DFT results

formula, symmetry, system, method, remark, result, measured
alpha-Na2MgPb, -, -, HSE06 + SOC, -, undoped Seebeck coefficient (300 K) 3 μV/K; undoped Seebeck coefficient (900 K) -25 μV/K, -
Mg2(BO3)F, #62, S replacing F, r2SCAN with HSE06 band edges, further charges may be stable, emission width at 300 K (electron capture at charge 0) 0.80 eV, -
La4Si2O7Se3, #141, vacant Si site, DFT-HSE06, -, transition level above valence band (-2/-4) 1.35 eV; transition level below conduction band (-2/-4) 1.98 eV, -
Sn7GeO16, Immm, "Ge on Sn's site, site 2a at 0 0 0, in the growth that favours it most", r2SCAN with HSE06 band edges, -, formation energy with Fermi level in mid gap 0.18 eV, -
Ba2LiAuO4, #123, -, DFT-HSE06, without LO-TO splitting, top optical phonon 600 cm-1, -
CaIn2As, #123, -, DFT-r2SCAN, -, energy of formation -0.51 eV/atom, -
olivine LiMgPO4, -, -, BLYP, -, lattice constant a 10.325 Å; lattice constant b 6.007 Å; lattice constant c 4.768 Å, "a = 10.147, b = 5.909, c = 4.692 Å (diffraction, on the paper's own axes)"
La6Ge2VS14, #143, -, DFT-r2SCAN, -, hole mass (along c) 28 m_e, -